| Crystal | Symmetry | Case | Method | Remark | Result | expt. |
|---|---|---|---|---|---|---|
| interface of β-Al0.5In0.25Ga1.25O3 with β-Al1.5In0.25Ga0.25O3, coherently strained to (−201)-oriented β-Al0.5Ga1.5O3 | - | - | a dielectric-dependent hybrid+SOC | - | electron barrier from the first layer into the second 0.752 eV; computed first layer's gap 5.24 eV; computed second layer's gap 6.34 eV | - |
| LuRu3B2 | No. 191 | - | DFT (r2SCAN) | - | electrons per atom (filled shells, Lu 5d) 2.0; band centre from the Fermi level (filled shells, Lu 5d) -2.48 eV; electrons per atom (filled shells, Lu 4f) 14; band centre from the Fermi level (filled shells, Lu 4f) -4.48 eV; electrons per atom (filled shells, Ru 4d) 7.2; band centre from the Fermi level (filled shells, Ru 4d) -2.71 eV | - |
| Y2Zn3Si | No. 26 | - | DFT (r2SCAN) | - | permittivity at 633 nm (ε1) -1.0; permittivity at 633 nm (ε2) 21 | - |
| ScAsTe | No. 62 | - | DFT (r2SCAN) | - | gap slope with pressure 2.8 meV/GPa; computed gap slope with log volume -0.20 eV; computed least direct gap slope with log volume -0.89 eV; hydrostatic bulk modulus 72.9 GPa | - |
| BaNdGaO4 | No. 19 | v(Ba) defect | r2SCAN with HSE06 band edges | further charges may be stable; 4f levels left out | transition level above valence band (+2/0) 0.34 eV; transition level below conduction band (+2/0) 5.14 eV; transition level above valence band (0/-1) 1.15 eV; transition level below conduction band (0/-1) 4.33 eV; transition level above valence band (-1/-2) 1.20 eV; transition level below conduction band (-1/-2) 4.27 eV | - |
| C14H11F2N3S | No. 2 | - | r2SCAN+rVV10 shifted to the HSE06 gap | - | refractive index at 589 nm (at 9° from a) 1.67; refractive index at 589 nm (at 40° from b) 1.85; refractive index at 589 nm (at 24° from c) 1.99 | - |
| PaPt2In | No. 11 | - | DFT (r2SCAN) | - | formation energy -0.92 eV per atom | - |
| Mn3Pt | P63/mmc | - | hybrid DFT (HSE06) | - | computed band gap 0.00 eV | Mn3Pt (cubic L1_2, Pm-3m): band gap = 0 eV (metallic, no gap) |
| amorphous HfAl2O5 | - | electrons trapped by the film itself, mean over sites | hybrid DFT (HSE06) | this method missed its lab check; a learned potential made the glass; only 2 of 6 sites gave a value | vertical level above valence band (charge -1 to -2) 6.26 eV; vertical level below conduction band (charge -1 to -2) -0.74 eV | - |
| CsCl-type IrAl(110) | - | - | RPBE | - | adsorption energy of O by RPBE 0.04 eV | - |
| Rh2GaAs | No. 26 | - | hybrid DFT (HSE06) | - | density of states within about 0.2 eV of the Fermi level 0.297 states/eV per atom | - |
| Cu3Ga | Pm-3m | - | WC | - | computed band gap 0.00 eV | - |
| FePd2Ag | No. 160 | - | DFT (r2SCAN) | - | states at the Fermi level 0.55 per eV per atom | - |
| Ca3Pt2Ga3 | No. 63 | - | DFT (r2SCAN) | - | interband ε2 (0.5 eV) 88; interband ε2 (0.75 eV) 46; interband ε2 (1 eV) 35; interband ε2 (1.25 eV) 25; interband ε2 (1.5 eV) 16; interband ε2 (2 eV) 11 | - |
| TlSnSe3 | No. 162 | - | DFT (LDA) | - | density of states within about 0.2 eV of the Fermi level 0.123 states/eV per atom | - |
| Rh(100) | - | Rh termination above Rh | DFT (r2SCAN) | - | work function 5.10 eV | work function = 5.3 eV (single crystal, (100) face, recommended value from a review of measurements) |